According to r²SCAN, orthorhombic LaYGa in Pnma has an energy of formation of -0.53 eV/atom.

According to r²SCAN, Na2PSeS2 in C2/m has a mean Bader basin volume (Na) of 9.7 Å³, a mean Bader basin volume (P) of 12.3 Å³, a mean Bader basin volume (Se) of 38.1 Å³ and a mean Bader basin volume (S) of 35.2 Å³.

At the MACE-MPA-0 (machine-learned potential) level, monoclinic InGa₄As₅ in Cm shows a lowest optical phonon at the zone centre (negative if imaginary) of 54.20 cm⁻¹.

According to r2SCAN + spin-orbit coupling, tetragonal KNaLaTaO₅ in P4/nmm has a valence spin splitting of 0.00 meV, a valence spin splitting coefficient α of 0.00 eV Å, a conduction spin splitting of 0.00 meV and a conduction spin splitting coefficient α of 0.00 eV Å.

At the r²SCAN level, trigonal V₄Mo₂Ru₃ in P3̄m1 shows a colour CIELAB (L*) of 83, a colour CIELAB (a*) of 1, a colour CIELAB (b*) of 0.00 and a colour CIELAB (C*) of 1.

According to r2SCAN+rVV10, amorphous Zn55Sn30In15 oxide (remark: a learned potential made the glass) has a density of 6.145 g/cm³, a Young's modulus of 103.980 GPa, a mean coordination of the cations of 4.918, a mean bond length of 2.048 Å and a formation energy of -1.665 eV/atom.

At the r²SCAN level, Na2CrHf2S6 in C2/m shows a Neel temperature of 16 K, a mean field temperature of 26 K, a Curie Weiss temperature of -13 K, a magnon bandwidth of 4.2 meV, a fastest magnon speed of 2.1 km/s and a slowest magnon speed of 0.52 km/s.

At the HSE06 level, Co2Ni5Pt in Immm shows a theoretical band gap of 0.00 eV.

At the HSE06 + spin-orbit coupling level, electron transport in pyrite-type palladium pernitride shows a Seebeck coefficient at 300 K (doping 1e+18 per cm³) of -50 μV/K, a Seebeck coefficient at 300 K (doping 1e+19 per cm³) of -264 μV/K, a Seebeck coefficient at 300 K (doping 1e+20 per cm³) of -156 μV/K and a Seebeck coefficient at 300 K (doping 1e+21 per cm³) of -37 μV/K.

According to r2SCAN+rVV10, InGa3S6 in P1 has a theoretical band gap of 2.12 eV.

At the r2SCAN+rVV10 shifted to the HSE06 gap level, C24H10N2Na2O18Zn4 in C2/m shows a refractive index at long wavelengths of 1.75, an electronic permittivity of 3.07, a refractive index at 589 nm of 1.79, a birefringence at long wavelengths of 0.265, a birefringence at 589 nm of 0.304 and a Abbe number of 24.

According to rVV10, orthorhombic antimony selenide in Pnma ((100)-plane biaxial strain: -3%, cell clamped out of plane) (remark: without LO-TO splitting) has a top optical phonon of 206 cm-1. Experiment gives unstrained Sb2Se3 (orthorhombic Pbnm, Pnma) a highest zone-centre phonon of 213.3 cm⁻¹ (single crystal, Raman spectroscopy).

According to r2SCAN+rVV10, rhombohedral RbLaSe₂ in R3̄m has a band centre from the valence band top (filled shells, Se 4p) of -1.01 eV.

At the r²SCAN level, orthorhombic thallium metavanadate (TlVO₃) in Pbcm (remark: without LO-TO splitting) shows a top optical phonon of 977 cm-1.

At the r²SCAN level, orthorhombic BaCaPb in Pnma shows a bulk modulus of 28 GPa.

At the r2SCAN+D3(BJ) level, MoSe2 in P21/m (-3.6% biaxial strain in the (001) plane, other dimensions held) shows a mean distance to the nearest neighbour of 2.511 Å, a shortest distance from Se to its first shell of neighbours of 2.479 Å and a longest distance from Se to its first shell of neighbours of 2.593 Å.

According to r²SCAN, orthorhombic calcium dialuminate (CaAl₄O₇) in Pmn2₁ has a nearest neighbours (Al–O) of 1.72 Å and a nearest neighbours (Ca–O) of 2.21 Å.

According to r²SCAN, tetragonal Mg₉In₂Sn in P4/mmm has a bulk modulus of 46 GPa.

According to r²SCAN, V3Rh5 in Amm2 has an energy of formation of -0.41 eV/atom.

At the r2SCAN+rVV10 level, orthorhombic CsYbGeTe₃ in Cmcm shows a net moment of 0.05 μB/atom.

According to r2SCAN+rVV10, 2L-NaNbCl₆ (remark: this method failed a lab check: normal stiffness) has a normal stiffness of 32.0 GPa/nm.

At the r2SCAN+rVV10 level, BaPdAl in P4/nmm shows a mean Bader charge (Ba) of 1.01 e, a mean Bader charge (Pd) of -2.50 e and a mean Bader charge (Al) of 1.50 e.

According to r²SCAN, CdSc2O4 in Fd-3m has an energy of formation of -3.11 eV/atom.

At the r²SCAN level, orthorhombic MoWGe₄ in Cmmm (P = 8 GPa) shows a density of states within about 0.2 eV of the Fermi level of 0.158 states/eV per atom.

According to MACE-MPA-0 (machine-learned potential), rhombohedral ScAl₂SiNO in R3̄m (remark: doubtful: it relaxed to a cell whose proportions differ from the given one's by over 8%) has an elastic constant C44 of 61.95 GPa, a Poisson's ratio (Hill average) of 0.318, a longitudinal speed of sound in a polycrystal of 7.242 km/s, a transverse speed of sound in a polycrystal of 3.740 km/s and an elastic Debye temperature of 518.5 K.

At the r²SCAN level, Ba4Pd4In in P42/n shows a plasma frequency of 2.04 eV, a rms Fermi velocity of 2.82 ×10⁵ m/s, a resistivity times mean free path of 35.1 ×10⁻¹⁶ Ω m², a lowest plasma frequency of 1.92 eV, a highest plasma frequency of 2.09 eV and a resistivity times mean free path along best axis of 32.8 ×10⁻¹⁶ Ω m².

According to r2SCAN+rVV10, orthorhombic Ba₂InI in Cmcm has a volume of 38.9 Å³/atom.

At the revPBE0 level, zinc-blende ZnSe in F4̄3m ((110) in-plane biaxial strain of -2%) shows a theoretical smallest direct gap of 3.179 eV. Measurements on unstrained ZnSe (F-43m) find a band gap of 2.6 eV (0 K).

According to r2SCAN+rVV10, tetragonal ZrInBi in P4/nmm (remark: metallic, and in good metals electrons carry most of the heat) has a bulk over shear modulus of 1.65, a longitudinal sound speed of 3.51 km/s, a transverse sound speed of 2.03 km/s, a mean sound speed of 2.25 km/s, a Debye temperature of 228 K and a minimum lattice thermal conductivity of 0.48 W/(m K).

According to r²SCAN, SrAc2H4S2 in I4/mmm has a highest phonon frequency of 1039 cm-1, a mean phonon frequency of 438 cm-1, a Debye temperature of the mean phonon frequency of 840 K, a widest phonon gap of 213 cm-1, a zero point energy of 81.4 meV/atom and an isochoric specific heat at 298 K of 0.250 J/(g K).

According to r²SCAN, hexagonal CaPd₆Sn in P6̄m2 has a field gradient Vzz (Ca) of 0.21 ×10²¹ V/m², a field gradient's asymmetry (Ca) of 0.00, a quadrupole coupling size (Ca) of 0.208 MHz, a highest NQR line (Ca) of 0.045 MHz, a field gradient Vzz (Sn) of -1.58 ×10²¹ V/m² and a field gradient's asymmetry (Sn) of 0.00.

According to r2SCAN shifted to the HSE06 gap, tetragonal YAg₅Cl₈ in I4̄ has a refractive index at 589 nm (across c) of 2.04 and a refractive index at 589 nm (along c) of 2.05.